Calculated properties

- ZrCr2 (space group I41/amd): r2SCAN theoretical E_g 0.00 eV
- Ca3SnSe4 (space group Cmmm): HSE06 theoretical E_g 2.40 eV
- terbium(III) telluride (space group Fddd): HSE06 (remark: 4f levels left out) theoretical E_g 1.06 eV
- zinc tin nitride (space group I-42d), in the ZnTiN2 lattice: PBE0 theoretical E_g 2.20 eV
- B3N2P (space group I-4m2), at 12 GPa: r2SCAN theoretical E_g 1.49 eV
- δ-AuSn (space group P63/mmc), (0001) in-plane biaxial strain of -1%: HSEsol theoretical E_g 0.00 eV [observed: unstrained AuSn (B8_1, P63/mmc): band gap = 0 eV (a metal, no gap)]
- Mg2Sn (space group P63/mmc), on the lattice of Mg2Ga: LDA (VWN)+SOC theoretical E_g 0.00 eV [observed: unstrained Mg2Sn (antifluorite, Fm-3m): band gap = 0.35 eV (at 0 K)]
- CuGaCr4Te8 (space group F-43m): HSE06 theoretical E_g 0.00 eV
- magnesium metagermanate (space group P21/m): HSE06 theoretical E_g 5.09 eV [observed: MgGeO3 (Pbca): optical gap = 5.68 eV (polycrystal, 295 K, diffuse reflectance)]
- Na2AgMnCl6 (space group P1): HSE06 theoretical E_g 0.00 eV
- YSiS3 (space group R-3): r2SCAN theoretical E_g 1.72 eV
- lithium metasilicate (space group Cmc21), +2.4% uniaxial deformation along [010]: HSE06@PBE theoretical E_g 6.97 eV